B₅P₃Sb₂ (space group R3m, No. 160) was studied in HSEsol, where its calculated band gap equals 0.69 eV.

Within DFT-r2SCAN, ordered In₀.₂Ga₀.₈P₀.₈Sb₀.₂ (space group Cm, No. 8) is found to have a calculated band gap of 1.02 eV.

Within HSE06+D3(BJ), SeO2 (space group P42/mbc) (-2% biaxial strain in the (001) plane) is found to have a calculated band gap of 5.12 eV.

Ta2CoNiSi4 (space group Pm) was studied in DFT-HSE06, where its calculated band gap equals 0.00 eV.

CuBSeS (space group Cc, No. 9) was studied in DFT-HSE06, where its calculated band gap equals 2.37 eV.

The (101) facet of Ca₂Ag (space group I4/mcm, No. 140) (12.2 Å thick) was studied in DFT (LDA), where its calculated band gap equals 0.00 eV.

rutile-type SiO₂ was studied in DFT-HSE06, where its calculated band gap equals 7.77 eV. As measured, it has an optical gap of 8.75 eV (single crystal, 290 K, optical absorption threshold).

Within CAM-B3LYP, SnZrI₄Cl₂ (space group P1̄, No. 2) is found to have a calculated band gap of 4.47 eV.

Within HSEsol, InSb₂Se (space group R3m, No. 160) is found to have a calculated band gap of 0.00 eV.

LaNiP2 (space group I-4m2) was studied in DFT-r2SCAN, where its calculated band gap equals 0.00 eV.

Within DFT-HSE06, PdThSe₂ (space group P2₁/c, No. 14) is found to have a calculated band gap of 1.21 eV.

Within DFT-HSE06, BaEu₂ZnO₅ (space group Pnma, No. 62) is found to have a calculated band gap of 3.13 eV.

Within DFT-HSE06, BaCuSi (space group P6̄m2, No. 187) is found to have a calculated band gap of 0.00 eV.

Within evGW@r2SCAN, monoclinic WO₃ (space group P2₁/c, No. 14) (strained +3% in shear between [010] and [001]) is found to have a calculated band gap of 3.00 eV. Experimentally, WO3 (P21/c) has a band gap of 2.8 eV (n-type).

Within rev-vdW-DF2, (SF₃)(BF₄) (space group P3m1, No. 156) is found to have a calculated band gap of 5.22 eV.

Ba₆SbTe₂I₃ (space group C2/m, No. 12) was studied in DFT-HSE06, where its calculated band gap equals 0.00 eV.

Ba₄PbTeBr₂ (space group P2/m, No. 10) was studied in DFT-HSE06, where its calculated band gap equals 0.00 eV.

Sc₆NiTe₂ (space group P6̄2m, No. 189) was studied in DFT-r2SCAN, where its calculated band gap equals 0.00 eV. Experimentally, Sc6NiTe2 (P-62m) has a band gap of 0 eV (a metal, no gap).

AgPAsN (space group I2₁2₁2₁, No. 24) was studied in DFT-HSE06, where its calculated band gap equals 0.00 eV.

BaSr₂PbI₈ (space group P2/m, No. 10) was studied in r2SCAN+rVV10, where its calculated band gap equals 3.44 eV.

Within DFT-HSE06, ordered Si₀.₅Sn₀.₅ (space group Pnnm, No. 58) is found to have a calculated band gap of 0.75 eV.

Within PBEsol+SOC, PrMn₂Si₂ (space group I4/mmm, No. 139) is found to have a calculated band gap of 0.00 eV.

Within DFT-r2SCAN, PaVCo₂H₆ (space group R3̄m, No. 166) is found to have a calculated band gap of 0.00 eV.

C₁₄H₁₀ClNO₃S (space group P1̄, No. 2) was studied in r2SCAN+rVV10, where its calculated band gap equals 2.86 eV.

Within HISS, ordered Zr₀.₅Ti₀.₅Zn₅ (space group C2/m, No. 12) is found to have a calculated band gap of 0.00 eV.

RbMgRuBr₆ (space group P312, No. 149) was studied in DFT-HSE06, where its calculated band gap equals 1.88 eV.

NaCa₂RuO₆ (space group P2₁/c, No. 14) was studied in DFT-HSE06, where its calculated band gap equals 1.15 eV.

Within DFT-r2SCAN, Sr₆Ge₅N₂ (space group Pmmn, No. 59) is found to have a calculated band gap of 0.00 eV.

Within PBEsol+DMFT, Ba₂CrNbS₆ (space group Fm3̄m, No. 225) (remark: not the ground state) is found to have a calculated band gap of 0.53 eV.

MgCdP₂O₇ (space group C2, No. 5) was studied in DFT-HSE06, where its calculated band gap equals 5.77 eV.

GaB₄As₃PSb (space group P1, No. 1) (ε_biax = -1% in the (100) plane) was studied in DFT-r2SCAN, where its calculated band gap equals 1.05 eV.

Ba2BSe4 (space group P21/m) was studied in DFT-HSE06, where its calculated band gap equals 0.00 eV.